Calculated properties

orthorhombic La₄O₄(PO₄)Cl in Pmn2₁ by DFT-r2SCAN => field gradient Vzz (P) 0.85 ×10²¹ V/m², field gradient's asymmetry (P) 0.30, field gradient Vzz (Cl) -5.18 ×10²¹ V/m², field gradient's asymmetry (Cl) 0.42, quadrupole coupling size (Cl) 10.2 MHz, highest NQR line (Cl) 5.26 MHz
monoclinic C₆H₁₈Cl₂O₆P₂Pd in Cc by r2SCAN+rVV10 => mean Bader charge (Pd) 0.25 e, mean Bader charge (H) 0.07 e, mean Bader charge (C) 0.39 e, mean Bader charge (P) 2.76 e, mean Bader charge (O) -1.36 e, mean Bader charge (Cl) -0.60 e
Pt2Te3 in P63/mmc by r2SCAN+D4 => volume 23.5 Å³ per atom [expt.: Pt2Te3 (R-3m): volume 23.54 Å³/atom (diffraction)]
Ti6TaMo2 in C2/m by DFT-r2SCAN => states at Fermi level with spin-orbit coupling 1.15 per eV per atom
tetragonal SrLaAg₂ in P4/mmm by DFT-r2SCAN => shear modulus 16.8 GPa, Young's modulus 44.0 GPa, Poisson ratio 0.31, density 6.36 g/cm³, hydrostatic bulk modulus 38.9 GPa, universal anisotropy index 0.29
hexagonal Zr₆CrTe₂ in P-62m by r2SCAN with spin–orbit coupling => magnetic anisotropy constant 0.57 MJ/m³, magnetic anisotropy energy 0.70 meV per magnetic atom
tetragonal Cu₂FeSiSe₄ in I-42m by DFT-r2SCAN => formation energy -0.38 eV per atom
hexagonal YRh₆Ge₄ in P-6m2 by SevenNet-0 (machine-learned potential) => elastic constant C44 49.27 GPa, Poisson's ratio (Hill average) 0.394, longitudinal speed of sound in a polycrystal 4.888 km/s, transverse speed of sound in a polycrystal 2.041 km/s, elastic Debye temperature 273.8 K
tetragonal InO in I4/mmm, Pb-on-In substitution, 5.56% Pb by DFT-HSE06 => calculated widest gap near the Fermi level 1.090 eV, calculated gap between filled and empty levels 0.000 eV
orthorhombic Ga₆As₅Sb in Pmm2, neutral native Ga interstitial, 24-atom cell, from the pure elements by DFT-HSE06 (remark: doubtful: it includes the strain energy of another functional's geometry) => formation energy 3.06 eV
(301)-oriented tetragonal KAuH₃ surface in I4/mmm by r2SCAN+rVV10 => surface energy 0.39 J/m²
trigonal BaGa(PO₄)₂ in P-3 by DFT-r2SCAN => net magnetic moment 0.08 μB per atom
orthorhombic MgHfPt in Pnma by DFT-r2SCAN => unscreened plasma energy of free electrons 3.34 eV, least unscreened plasma energy over polarisations 3.05 eV, lowest plasmon 14.28 eV, sunlight absorbed by an opaque piece 46 %, daylight through a 10 nm film 37 %, width of hyperbolic range 0.00 eV
sillimanite-type LiZn(SO₄)F by DFT-r2SCAN => nearest neighbours (S–O) 1.47 Å, nearest neighbours (Zn–O) 1.98 Å, nearest neighbours (Zn–F) 1.99 Å, nearest neighbours (Li–F) 2.03 Å
orthorhombic YMnInTe₃ in Cmcm by r2SCAN+rVV10 => distance to the next valence band of its spin 0.31 eV
rhombohedral BaTiO₃(11-20) on Dy₂O₂Te(103) by r2SCAN+rVV10 => work of separation 1.42 J/m², shortest distance across 2.10 Å, interface dipole -0.29 eV
hexagonal Os₂B₃ in P6₃/mmc by r2SCAN+SOC => calculated band gap 0.00 eV
trigonal LaLuCN₂O₂ in P3m1 by DD-r2SCANH => calculated smallest direct gap 5.892 eV
tetragonal Ca₂Rh₅InGe₂ in P4/mbm by DFT-r2SCAN => reflectance (450 nm) 45 %, reflectance (550 nm) 55 %, reflectance (633 nm) 58 %, reflectance (650 nm) 58 %
K2VBr2F4 in Fmmm by r2SCAN+U shifted to the HSE06 gap => onset of direct absorption at 1 per μm 3.72 eV, calculated onset above band gap 0.90 eV, onset of direct absorption at 10 per μm 3.83 eV, direct absorption at 589 nm 0.00 per μm, efficiency of an ideal solar cell 0.5 μm thick by direct absorption 1.0 %
ZnF₂(101) on BaNiO₃(10-10) by r2SCAN+rVV10 => work of separation 0.733 J/m², shortest distance across 2.08 Å, interface dipole 2.29 eV
tetragonal Ga₂GeTe in I-42d, self-trapped hole (STH) by r2SCAN+rVV10 (remark: no self-trapped carrier was found) => trapping energy 0.00 eV
tetragonal MgPtPd₂ in P4/mmm, -1% biaxial strain in the (001) plane by DFT-r2SCAN => lowest optical phonon at the zone centre (negative if imaginary) 125.3 cm⁻¹
hexagonal ZrMn₆GaSn₅ in P-6m2 by DFT-r2SCAN => log moment slope with log volume 1.01, hydrostatic bulk modulus 69.1 GPa
SrGeV2O8 in C2/m by DFT-r2SCAN (remark: has imaginary modes) => most imaginary phonon frequency -52 cm-1, highest phonon frequency 1012 cm-1, highest longitudinal phonon frequency at gamma 1012 cm-1
(10-10)-oriented hexagonal HoV₆Sn₆ surface in P6/mmm, 2 Sn termination above 4 V and, on the other side, HoV₂Sn₂ termination above 2 Sn by DFT-r2SCAN => mean surface energy 1.61 J/m², mean tensile surface stress averaged over directions 0.6 N/m
monoclinic NaY₂RuO₆ in P2₁/c by DFT-r2SCAN => field gradient Vzz (Ru) 2.39 ×10²¹ V/m², field gradient's asymmetry (Ru) 0.99, quadrupole coupling size (Ru) 26.6 MHz, highest NQR line (Ru) 7.03 MHz
hexagonal LaCu₂ in P6/mmm by DFT-PBE => formation energy -0.22 eV per atom
tetragonal CuMg₄O₅ in I4/mmm by DFT-r2SCAN => volume 9.3 Å³ per atom
trigonal RbMn₂PuBr₈ in P-3 by r2SCAN+U => quadrupole coupling size (Mn) 27.7 MHz, highest NQR line (Mn) 8.31 MHz
monoclinic KZr(HPO₄)(PO₄) in P2/c, missing O atom, site 4g at 0.25 0.29 0.21, in the growth that favours it most by r2SCAN with HSE06 band edges (remark: further charges may be stable) => formation energy with Fermi level at valence band top (charge +2) -3.36 eV, formation energy with Fermi level at valence band top (charge +1) -0.02 eV, formation energy with Fermi level at valence band top (charge 0) 2.82 eV
orthorhombic Ba₂PtSn₃ in Pmm2 by DFT-r2SCAN => electrons per atom (filled shells, Ba 5p) 6.0, band centre from the Fermi level (filled shells, Ba 5p) -13.81 eV, electrons per atom (filled shells, Pt 5d) 9.3, band centre from the Fermi level (filled shells, Pt 5d) -2.83 eV, electrons per atom (filled shells, Sn 5s) 1.5, band centre from the Fermi level (filled shells, Sn 5s) -7.39 eV